DFT results

At the DFT (r2SCAN) level, Sr4CdInSi2 (space group Pmm2) (1 + 1 superlattice) shows a density of states within about 0.4 eV of the Fermi level of 0.541 states/eV per atom.
According to DFT (r2SCAN), Ca3LaPt8 (space group P3m1) has a formation energy of -1.00 eV/atom.
According to HSEsol, hexagonal lanthanum bromide has a computed least direct gap of 4.56 eV. Experimentally, it has a band gap of 5.9 eV.
At the r²SCAN+rVV10 level, C2H9N5O7 (space group P-1) shows a nearest neighbours (H–O) of 1.00 Å, a nearest neighbours (H–N) of 1.02 Å, a nearest neighbours (C–H) of 1.09 Å, a nearest neighbours (O–N) of 1.24 Å and a nearest neighbours (C–N) of 1.28 Å.